Simulation summary

r²SCAN predicts that hexagonal calcium iron silicide CaFe3Si2 (space group P6_3/mmc, #194) has a mean atoms-in-molecules (AIM) charge on Ca of 1.40 e, a mean atoms-in-molecules (AIM) charge on Fe of -0.12 e and a mean atoms-in-molecules (AIM) charge on Si of -0.52 e.
r²SCAN predicts that tetragonal scandium manganese indium carbide Sc2MnInC (space group P4/mmm, #123) has a max. atomic-sphere spin moment ms of 3.15 μB.
HSE06 gives Sb2CrO2S3 (space group I4/mmm) a cell volume per atom of 15.8 Å^3/atom.
r²SCAN predicts that a (100)-oriented surface of tetragonal Sc-Ni-Sn compound Sc2Ni2Sn (space group P4/mbm, #127) (terminated by Sc over Ni) has a work function of 3.32 eV.
r²SCAN gives rhombohedral Rb2TiTeO6 (space group R3, #146) (T/K = 300) a lattice thermal conductivity κL of an individual 100 nm crystallite along the a axis of 2.8 W/m-K, a κL ∥ b (within one 100 nm grain) of 2.8 W/m-K and an intragranular κ_lat along the c axis (grain size 100 nm) of 1.3 W/m-K.
r²SCAN predicts that monoclinic Sr2GaGeN (space group P2_1/m, #11) (T/K = 600) has a lattice thermal conductivity of 1.9 W/m-K, a κ_lat without phonon-isotope scattering of 1.9 W/m-K, a polycrystalline lattice thermal conductivity (100 nm grain size) of 1.5 W/m-K, a phonon thermal diffusivity of 1.1 mm²/s, a constant-volume heat capacity of 1.73 MJ/(m³ K) and a mode-heat-capacity-weighted average anharmonic linewidth as a percentage of frequency of 4.3.
r²SCAN+U predicts that tetragonal strontium scandium vanadium oxide Sr4ScV3O12 (space group I4/mmm, #139) has a net magnetic moment μ of 0.10 μB per atom.
r²SCAN with HSE06 band edges gives a Mg antisite on the Sn site in tetragonal magnesium tin nitride (MgSnN2) (space group I-42d, #122) (chemical potential limit: equilibrium with host decomposition phases) (remark: further charges may be stable) a defect formation energy ΔHD,q (q = -1, EF = EV) of 4.48 eV and a defect formation energy ΔHD,q (q = -2, EF = EV) of 5.89 eV.
r²SCAN+rVV10 with HSE06 band edges gives the Mo self-interstitial in trigonal hafnium molybdate (HfMo2O8) (space group P-31c, #163) a PL FWHM (300 K, electron capture, initial charge +4) of 0.55 eV.
r²SCAN+rVV10 gives the Fm-3m TiN(100)/P4_2/mnm TiO2(100) interface a shortest distance across the interface of 2.01 angstrom and an interface dipole potential of -2.62 eV.
r²SCAN predicts that glassy Fe0.55P0.2Hf0.17B0.08 (remark: a learned potential made the glass) has a ρ of 8.696 g/cm^3 and a formation energy per atom (E_form) of -0.289 eV atom⁻¹.
PET-MAD-S 1.6 (machine-learned potential) gives tetragonal Mg-Pt-Au compound Mg3PtAu2 (space group P4/mmm, #123) a ΔEf of -0.70 eV atom⁻¹.
r²SCAN predicts that cubic manganese cobalt silicide Mn3Co8Si5 (space group Pm-3m, #221) has an imaginary part of the dielectric constant due to interband transitions at 0.5 eV of 64, an imaginary part of the dielectric constant due to interband transitions at 0.75 eV of 19, an imaginary part of the dielectric constant due to interband transitions at 1 eV of 12, an imaginary part of the dielectric constant due to interband transitions at 1.25 eV of 9.9, an imaginary part of the dielectric constant due to interband transitions at 1.5 eV of 8.5 and an imaginary part of the dielectric constant due to interband transitions at 2 eV of 14.
r²SCAN gives hexagonal Sc-Ni-Pt-Sn compound Sc3NiPt2Sn3 (space group P-62m, #189) a Sc 3d partial density of states at the Fermi level per eV per Sc atom of 0.25, a Ni 3d partial density of states at the Fermi level per eV per Ni atom of 0.23, a Pt 5d partial density of states at the Fermi level per eV per Pt atom of 0.11, a Sn 5s partial density of states at the Fermi level per eV per Sn atom of 0.034 and a Sn 5p partial density of states at the Fermi level per eV per Sn atom of 0.13.
HSE06 predicts that orthorhombic lithium barium strontium phosphide Li2BaSrP2 (space group Pnnm, #58) has a net magnetic moment μ of 0.00 μB per atom.
r²SCAN gives orthorhombic nickel aluminum germanide Ni8AlGe2 (space group Immm, #71) a n(Ni 3d) per atom summed over filled states of 8.9, a normalized first moment of the occupied Ni 3d projected density of states about EF of -1.90 eV, a n(Al 3p) per atom summed over filled states of 2.5, a normalized first moment of the occupied Al 3p projected density of states about EF of -4.04 eV, a n(Ge 4s) per atom summed over filled states of 1.5 and a normalized first moment of the occupied Ge 4s projected density of states about EF of -9.95 eV.
r²SCAN predicts that Th2Sc (space group Immm) has a net magnetic moment μ of 0.00 μB per atom.
r²SCAN predicts that NiPd2Sb2 (space group Ibam) has an imaginary part of the dielectric constant due to interband transitions at 0.5 eV of 50, an imaginary part of the dielectric constant due to interband transitions at 0.75 eV of 41, an imaginary part of the dielectric constant due to interband transitions at 1 eV of 39, an imaginary part of the dielectric constant due to interband transitions at 1.25 eV of 38, an imaginary part of the dielectric constant due to interband transitions at 1.5 eV of 31 and an imaginary part of the dielectric constant due to interband transitions at 2 eV of 23.
r²SCAN gives orthorhombic Sr-Sc-Pt compound SrSc2Pt3 (space group Pnma, #62) a mass density of 10.16 g/cm^3, an energy above the convex hull of competing phases of 110 meV per atom, a cohesion energy of 5.55 eV atom⁻¹ and a D(EF) of 0.55 per eV per atom.
r²SCAN+rVV10 predicts that Ge0.45Se0.38As0.17 glass (remark: a learned potential made the glass) has a site-averaged As Born charge of -0.61 e, a site-averaged Ge Born charge of 1.79 e and a site-averaged Se Born charge of -1.86 e.
r²SCAN+rVV10 gives orthorhombic Ag(HF2)2 (space group Fddd, #70) an electron effective mass m* of 11.00 mₑ.
r²SCAN gives RbAgZrS3 (space group Cmc21) a mass density of 4.24 g/cm^3, an energy above the convex hull of competing phases of 31 meV per atom and a cohesion energy of 4.38 eV atom⁻¹.
GGA-PBEsol gives alamosite (lead metasilicate) a cell volume per atom of 14.9 Å^3/atom. In experiments on PbSiO3 (P2/c), the volume is 14.93 Å³/atom (diffraction).
r²SCAN predicts that a (100)-oriented surface of CsCl-type strontium oxide (remark: perhaps lowered by a distortion) has a specific surface energy of 0.62 J/m2.